DFT results

Ca2NiCoSi4O12 (C2) | r2SCAN+U (remark: without LO-TO splitting) | highest-frequency Γ mode without LO–TO splitting: 1048 1/cm
CsTlMgSnO4 (R3) | a hybrid's calculation of manganese's light (HSE06 ΔSCF on r2SCAN+U's structure, scaled to measurement) | luminescence energy of divalent manganese: 2.29 eV
Ga2TeSe4 (C2/m) | r2SCAN+D3(BJ) | average electron effective mass: 0.38 m_0
3R-molybdenum sulfide selenide, substitutional fluorine impurity at the sulfur site (F_S), at the allowed chemical potentials that minimize its formation energy | r2SCAN+rVV10 with HSE06 band edges | formation energy at the VBM for charge state +1: 0.73 eV | formation energy at the VBM for charge state 0: 1.50 eV | formation energy at the VBM for charge state -1: 2.76 eV